Simulation summary

At the r2SCAN+rVV10 level, AgPSe3 [C2/m] shows a vibrational entropy (50 K) of 41.0 J/(mol K), a vibrational entropy (100 K) of 89.0 J/(mol K), a vibrational entropy (200 K) of 156.0 J/(mol K), a vibrational entropy (298 K) of 200.5 J/(mol K), a vibrational entropy (600 K) of 284.0 J/(mol K) and a vibrational entropy (1000 K) of 347.0 J/(mol K).
At the r²SCAN level, wurtzite AlN [P63mc] shows a vibrational entropy (50 K) of 0.2 J/(mol K), a vibrational entropy (100 K) of 2.0 J/(mol K), a vibrational entropy (200 K) of 10.0 J/(mol K), a vibrational entropy (298 K) of 19.8 J/(mol K), a vibrational entropy (600 K) of 45.8 J/(mol K) and a vibrational entropy (1000 K) of 69.0 J/(mol K). Measurements on it find a standard entropy of 20.17 J/(mol K) (298.15 K).
According to r²SCAN, Cu6TiMoSe8 [P-42m] has a vibrational entropy (50 K) of 70 J/(mol K), a vibrational entropy (100 K) of 202 J/(mol K), a vibrational entropy (200 K) of 416 J/(mol K), a vibrational entropy (298 K) of 560 J/(mol K), a vibrational entropy (600 K) of 830 J/(mol K) and a vibrational entropy (1000 K) of 1032 J/(mol K).
At the r²SCAN level, Ni3GeSe2S2 [C2] shows a vibrational entropy (50 K) of 30.4 J/(mol K), a vibrational entropy (100 K) of 88.0 J/(mol K), a vibrational entropy (200 K) of 187.2 J/(mol K), a vibrational entropy (298 K) of 256.8 J/(mol K), a vibrational entropy (600 K) of 390.4 J/(mol K) and a vibrational entropy (1000 K) of 491.2 J/(mol K).
According to r2SCAN+U, K2CoO2 [P21/c] has a vibrational entropy (50 K) of 16.0 J/(mol K), a vibrational entropy (100 K) of 52.0 J/(mol K), a vibrational entropy (200 K) of 111.0 J/(mol K), a vibrational entropy (298 K) of 152.5 J/(mol K), a vibrational entropy (600 K) of 233.0 J/(mol K) and a vibrational entropy (1000 K) of 295.5 J/(mol K).
According to r²SCAN, Ni8Ir [I4/mmm] has a vibrational entropy (50 K) of 12.6 J/(mol K), a vibrational entropy (100 K) of 64.8 J/(mol K), a vibrational entropy (200 K) of 173.7 J/(mol K), a vibrational entropy (298 K) of 252.9 J/(mol K), a vibrational entropy (600 K) of 403.2 J/(mol K) and a vibrational entropy (1000 K) of 516.6 J/(mol K).
At the r²SCAN level, pyrochlore Y2Ti2O7 [Fd-3m] shows a vibrational entropy (50 K) of 20 J/(mol K), a vibrational entropy (100 K) of 62 J/(mol K), a vibrational entropy (200 K) of 151 J/(mol K), a vibrational entropy (298 K) of 228 J/(mol K), a vibrational entropy (600 K) of 394 J/(mol K) and a vibrational entropy (1000 K) of 528 J/(mol K). Experimentally, it has a standard entropy of 211 J/(mol K) (single crystal, 298.15 K, integrated heat capacity).
At the r2SCAN+rVV10 level, NaLuCl4 [Pbcn] shows a vibrational entropy (50 K) of 34.8 J/(mol K), a vibrational entropy (100 K) of 88.2 J/(mol K), a vibrational entropy (200 K) of 170.4 J/(mol K), a vibrational entropy (298 K) of 225.6 J/(mol K), a vibrational entropy (600 K) of 327.0 J/(mol K) and a vibrational entropy (1000 K) of 403.2 J/(mol K).
At the r²SCAN level, Cs4K2CuSi2O8 [P42/mnm] shows a vibrational entropy (50 K) of 82 J/(mol K), a vibrational entropy (100 K) of 197 J/(mol K), a vibrational entropy (200 K) of 372 J/(mol K), a vibrational entropy (298 K) of 500 J/(mol K), a vibrational entropy (600 K) of 758 J/(mol K) and a vibrational entropy (1000 K) of 964 J/(mol K).
According to r2SCAN+rVV10, NiGeSe3 [C2/m] has a vibrational entropy (50 K) of 24.5 J/(mol K), a vibrational entropy (100 K) of 64.0 J/(mol K), a vibrational entropy (200 K) of 128.5 J/(mol K), a vibrational entropy (298 K) of 173.5 J/(mol K), a vibrational entropy (600 K) of 257.5 J/(mol K) and a vibrational entropy (1000 K) of 320.5 J/(mol K).
According to r2SCAN+U+rVV10, cesium titanium trichloride (CsTiCl3) [C2/m] has a vibrational entropy (50 K) of 33.0 J/(mol K), a vibrational entropy (100 K) of 79.0 J/(mol K), a vibrational entropy (200 K) of 148.0 J/(mol K), a vibrational entropy (298 K) of 194.0 J/(mol K), a vibrational entropy (600 K) of 278.5 J/(mol K) and a vibrational entropy (1000 K) of 342.0 J/(mol K).
At the r2SCAN+U level, CuNiAuO4 [Imma] shows a vibrational entropy (50 K) of 9.8 J/(mol K), a vibrational entropy (100 K) of 37.8 J/(mol K), a vibrational entropy (200 K) of 98.0 J/(mol K), a vibrational entropy (298 K) of 149.8 J/(mol K), a vibrational entropy (600 K) of 259.0 J/(mol K) and a vibrational entropy (1000 K) of 345.1 J/(mol K).
At the r2SCAN+rVV10 level, La4N2Te2S [C2/m] shows a vibrational entropy (50 K) of 42.3 J/(mol K), a vibrational entropy (100 K) of 118.8 J/(mol K), a vibrational entropy (200 K) of 234.0 J/(mol K), a vibrational entropy (298 K) of 312.3 J/(mol K), a vibrational entropy (600 K) of 461.7 J/(mol K) and a vibrational entropy (1000 K) of 574.2 J/(mol K).
At the r²SCAN level, SrBr2·H2O [Pnma] shows a vibrational entropy (50 K) of 30.0 J/(mol K), a vibrational entropy (100 K) of 74.4 J/(mol K), a vibrational entropy (200 K) of 138.6 J/(mol K), a vibrational entropy (298 K) of 181.8 J/(mol K), a vibrational entropy (600 K) of 264.6 J/(mol K) and a vibrational entropy (1000 K) of 330.0 J/(mol K). Experimentally, it has a standard entropy of 180 J/(mol K) for SrBr2(H2O)1 (298 K).
At the r2SCAN+rVV10 level, C4H8ClLiO2 [P212121] shows a vibrational entropy (50 K) of 22 J/(mol K), a vibrational entropy (100 K) of 61 J/(mol K), a vibrational entropy (200 K) of 122 J/(mol K), a vibrational entropy (298 K) of 174 J/(mol K), a vibrational entropy (600 K) of 309 J/(mol K) and a vibrational entropy (1000 K) of 448 J/(mol K).
According to r²SCAN, h-yttrium indium oxide (YInO3) has a vibrational entropy (50 K) of 6.0 J/(mol K), a vibrational entropy (100 K) of 24.5 J/(mol K), a vibrational entropy (200 K) of 67.0 J/(mol K), a vibrational entropy (298 K) of 103.0 J/(mol K), a vibrational entropy (600 K) of 180.5 J/(mol K) and a vibrational entropy (1000 K) of 241.5 J/(mol K).
At the r²SCAN level, ZrNiGe [Pnma] shows a vibrational entropy (50 K) of 5.7 J/(mol K), a vibrational entropy (100 K) of 25.5 J/(mol K), a vibrational entropy (200 K) of 63.9 J/(mol K), a vibrational entropy (298 K) of 90.6 J/(mol K), a vibrational entropy (600 K) of 141.0 J/(mol K) and a vibrational entropy (1000 K) of 178.8 J/(mol K).
At the r²SCAN level, strontium nitrate (Sr(NO3)2) [Pa-3] shows a vibrational entropy (50 K) of 20.7 J/(mol K), a vibrational entropy (100 K) of 65.7 J/(mol K), a vibrational entropy (200 K) of 138.6 J/(mol K), a vibrational entropy (298 K) of 189.9 J/(mol K), a vibrational entropy (600 K) of 304.2 J/(mol K) and a vibrational entropy (1000 K) of 405.0 J/(mol K). In the lab, it shows a standard entropy of 194.6 J/(mol K) (298.15 K, evaluated compilation).
According to r²SCAN, ZrSe2 [P21/m] has a vibrational entropy (50 K) of 11.1 J/(mol K), a vibrational entropy (100 K) of 36.6 J/(mol K), a vibrational entropy (200 K) of 78.3 J/(mol K), a vibrational entropy (298 K) of 105.9 J/(mol K), a vibrational entropy (600 K) of 156.9 J/(mol K) and a vibrational entropy (1000 K) of 194.7 J/(mol K).
According to r²SCAN, KCu4S3 [P4/mmm] has a vibrational entropy (50 K) of 47.2 J/(mol K), a vibrational entropy (100 K) of 122.4 J/(mol K), a vibrational entropy (200 K) of 232.8 J/(mol K), a vibrational entropy (298 K) of 305.6 J/(mol K), a vibrational entropy (600 K) of 440.8 J/(mol K) and a vibrational entropy (1000 K) of 542.4 J/(mol K).
According to r2SCAN+U, La2CoAlO6 [R-3] has a vibrational entropy (50 K) of 10 J/(mol K), a vibrational entropy (100 K) of 43 J/(mol K), a vibrational entropy (200 K) of 120 J/(mol K), a vibrational entropy (298 K) of 188 J/(mol K), a vibrational entropy (600 K) of 338 J/(mol K) and a vibrational entropy (1000 K) of 459 J/(mol K).
According to r2SCAN+rVV10, CsHg2Br5 [P21/m] has a vibrational entropy (50 K) of 128.8 J/(mol K), a vibrational entropy (100 K) of 236.8 J/(mol K), a vibrational entropy (200 K) of 363.2 J/(mol K), a vibrational entropy (298 K) of 440.8 J/(mol K), a vibrational entropy (600 K) of 579.2 J/(mol K) and a vibrational entropy (1000 K) of 680.8 J/(mol K).
At the r²SCAN level, aluminium tantalate (AlTaO4) [Pnc2] shows a vibrational entropy (50 K) of 4.2 J/(mol K), a vibrational entropy (100 K) of 18.0 J/(mol K), a vibrational entropy (200 K) of 55.2 J/(mol K), a vibrational entropy (298 K) of 91.8 J/(mol K), a vibrational entropy (600 K) of 177.0 J/(mol K) and a vibrational entropy (1000 K) of 248.4 J/(mol K).
According to r²SCAN, HfFeIrAl [F-43m] has a vibrational entropy (50 K) of 6.8 J/(mol K), a vibrational entropy (100 K) of 30.0 J/(mol K), a vibrational entropy (200 K) of 77.2 J/(mol K), a vibrational entropy (298 K) of 112.0 J/(mol K), a vibrational entropy (600 K) of 178.4 J/(mol K) and a vibrational entropy (1000 K) of 228.8 J/(mol K).